Computed values

Cr5S8 (space group C2/m, monoclinic) | r2SCAN+rVV10 | atomic volume 17.0 A^3/atom
Cs2TlMoCl6 (space group Fm-3m) | r2SCAN+U+rVV10 | atomic volume 32.2 A^3/atom
Zn6S5Te (space group Cm, monoclinic) | DFT-r2SCAN | atomic volume 21.0 A^3/atom
BaSrTi2O6 (space group Fm-3m) | rigid-ion Morse (force field) | atomic volume 12.5 A^3/atom
Ag2Au3Zn (space group P4/mmm, tetragonal) | optB86b-vdW | atomic volume 16.8 A^3/atom
SiF4 (space group I-43m, cubic), at 4 GPa | HSE06+D3 | atomic volume 12.7 A^3/atom; vs experimental value: SiF4 (I-43m) at ambient pressure: volume 15.83 Å³/atom (diffraction)
SrHfO3 (space group Cmcm) | optB88-vdW | atomic volume 13.7 A^3/atom
Li2ZnN2H2 (space group Pbcn) | DFT-r2SCAN | atomic volume 8.5 A^3/atom
Ba2Sr4Ca (space group C2/m, monoclinic) | DFT-r2SCAN | atomic volume 58.1 A^3/atom
Sc3HfPt4PbBi3 (space group P-43m, cubic) | DFT-r2SCAN | atomic volume 22.7 A^3/atom
HfMoSi2C4 (space group P3m1, trigonal) | DFT-r2SCAN | atomic volume 12.3 A^3/atom
HgIn4Sb4S (space group R3m, rhombohedral) | PET-OMat-S (machine-learned potential) | atomic volume 34.9 A^3/atom
Na4Mn5O12 (space group C2) | DFT-r2SCAN | atomic volume 11.0 A^3/atom
Sr2YbIrO6 (space group P21/c) | DFT-r2SCAN | atomic volume 13.5 A^3/atom
In2AlN3 (space group Pm, monoclinic) | DFT-r2SCAN | atomic volume 13.7 A^3/atom
Sr5Tl3 (space group I4/mcm, tetragonal) | DFT-r2SCAN | atomic volume 39.3 A^3/atom
B2 TiNi (space group Pm-3m) | AM05 | atomic volume 13.1 A^3/atom; vs experimental value: TiNi (P21/m): volume 13.73 Å³/atom (diffraction)
Ba3Ga2Sn2 (space group Immm, orthorhombic) | DFT-r2SCAN | atomic volume 35.1 A^3/atom
Mo4GeC2As (space group P-6m2) | MACE-MPA-0 (machine-learned potential) | atomic volume 12.8 A^3/atom
B8 BeTe | DFT-r2SCAN | atomic volume 19.4 A^3/atom
Cs3SO4F (space group P-43m, cubic) | SevenNet-0 (machine-learned potential) | atomic volume 23.8 A^3/atom
AsOF (space group Pnma, orthorhombic) | HSE06+D3(BJ) | atomic volume 14.3 A^3/atom
C10H10N2 (space group P21, monoclinic) | r2SCAN+rVV10 | atomic volume 9.1 A^3/atom; vs experimental value: volume 9.71 Å³/atom (200 K, diffraction)
In3Ga3PAs5 (space group R3, rhombohedral), uniaxial strain ∥ [0001]: -0.5% | DFT-PBEsol | atomic volume 24.9 A^3/atom
BaEr2CoO5 (space group Immm, orthorhombic) | DFT-PBEsol | atomic volume 13.1 A^3/atom; vs experimental value: volume 13.67 Å³/atom (diffraction)
SrNpF6 (space group Fm-3m, cubic) | r2SCAN+U | atomic volume 24.2 A^3/atom
SrBi4O6Br2 (space group I4/mmm) | rVV10 | atomic volume 19.8 A^3/atom
Y6PdTe2 (space group Pnma, orthorhombic) | r2SCAN+rVV10 | atomic volume 28.2 A^3/atom
BiScUO6 (space group P-31c) | DFT-r2SCAN | atomic volume 14.5 A^3/atom
Co2AgCu2In (space group P-6m2, hexagonal) | DFT-PBEsol | atomic volume 13.6 A^3/atom
SiSb2Te4 (space group R-3m), R-3m order with 20% unlike pairs | r2SCAN+rVV10 | atomic volume 29.7 A^3/atom
rock-salt SrO | revPBE+D3 | atomic volume 17.1 A^3/atom; vs experimental value: volume 14.99 Å³/atom (diffraction)